Task: estimate the DFT (r2SCAN) result for Ni₅Si₂P₃ (Pbca, orthorhombic).
Answer: permittivity at 633 nm (ε1) 0.20 and permittivity at 633 nm (ε2) 22

Task: estimate the r²SCAN+rVV10 result for CH7F5N6O2S (P-1).
Answer: bulk modulus 18 GPa

Q: What does DFT (r2SCAN) give for YPtF₇ (P2₁/c, monoclinic)?
A: The bulk over shear modulus is 1.75, the longitudinal sound speed is 4.27 km/s, the transverse sound speed is 2.43 km/s, the mean sound speed is 2.70 km/s, the Debye temperature is 334 K and the minimum lattice thermal conductivity is 0.88 W/(m K).

In experiments on CsPO3 (P21/c), the formation enthalpy is -1241 kJ/mol, or -2.573 eV/atom (298.15 K, National Bureau of Standards evaluation).
Task: estimate the hybrid DFT (HSE06) result for CsPO₃ (Pnma, orthorhombic).
Answer: formation energy -2.35 eV/atom

Task: estimate the DFT (r2SCAN) result for MnPt₂Zn (P4/mmm, tetragonal).
Answer: colour CIELAB (L*) 79, colour CIELAB (a*) 2, colour CIELAB (b*) 4 and colour CIELAB (C*) 4

Task: estimate the HSE06 + SOC result for free carriers (electrons) in ZnAl₂Te₃Se (P1, triclinic).
Answer: Seebeck coefficient at 300 K (doping 1e+18 per cm³) -327 μV/K, Seebeck coefficient at 300 K (doping 1e+19 per cm³) -158 μV/K, Seebeck coefficient at 300 K (doping 1e+20 per cm³) -66 μV/K and Seebeck coefficient at 300 K (doping 1e+21 per cm³) -39 μV/K

Task: estimate the DFT (r2SCAN) result for SrCu4Sn2 (I4/mcm).
Answer: interband ε2 (0.5 eV) 27, interband ε2 (0.75 eV) 23, interband ε2 (1 eV) 19, interband ε2 (1.25 eV) 16, interband ε2 (1.5 eV) 13 and interband ε2 (2 eV) 18

Q: What does DFT (r2SCAN) give for YMg4In2 (P42/mnm)?
A: The states at the Fermi level per eV per atom of its element (Y 4d) is 1.16, the states at the Fermi level per eV per atom of its element (In 5s) is 0.041 and the states at the Fermi level per eV per atom of its element (In 5p) is 0.48.

Q: What does HSE06 + SOC give for Ag₂HgGeS₄ (I4̄2m, tetragonal)?
A: The undoped conductivity over relaxation time (900 K) is 0.0042 ×10¹⁸ per Ω m s.

Q: What does DFT (r2SCAN) give for Ti₉W₁₁N₂₀ (Pm, monoclinic)?
A: The volume is 9.8 Å³/atom.

Task: estimate the DFT (r2SCAN) result for Sc₅FeZn₄ (P4/mmm, tetragonal).
Answer: plasma frequency 3.61 eV, rms Fermi velocity 3.30 ×10⁵ m/s, resistivity times mean free path 13.7 ×10⁻¹⁶ Ω m², lowest plasma frequency 1.75 eV, highest plasma frequency 4.25 eV and resistivity times mean free path along best axis 10.3 ×10⁻¹⁶ Ω m²

Task: estimate the DFT (r2SCAN) result for TiV₂Rh₉ (P4/mmm, tetragonal).
Answer: field gradient Vzz (Ti) 0.19 ×10²¹ V/m², field gradient's asymmetry (Ti) 0.00, quadrupole coupling size (Ti) 1.13 MHz, highest NQR line (Ti) 0.242 MHz and field gradient Vzz (V) 0.00 ×10²¹ V/m²

Task: estimate the PET-MAD-S 1.6 (machine-learned potential) result for the (001) facet of RaAg₂SiSe₄ (I222, orthorhombic) (8.4 Å thin film) (remark: doubtful).
Answer: surface energy 0.34 J/m2

Q: What does r²SCAN+rVV10 give for SbS₂F₆ (P1̄, triclinic)?
A: The formation energy is -1.92 eV/atom.

Q: What does r²SCAN+rVV10 give for Pd₁₃Te₃(100) (Fd3̄m) deposited on NaMgAs(001) (P4/nmm) (remark: this method failed a lab check: work of separation)?
A: The work of separation is 1.35 J/m².

Task: estimate the r²SCAN with HSE06's shift result for IGZO glass (In:Zn:Ga = 58:37:5) (remark: a learned potential made the glass).
Answer: refractive index at 633 nm 2.139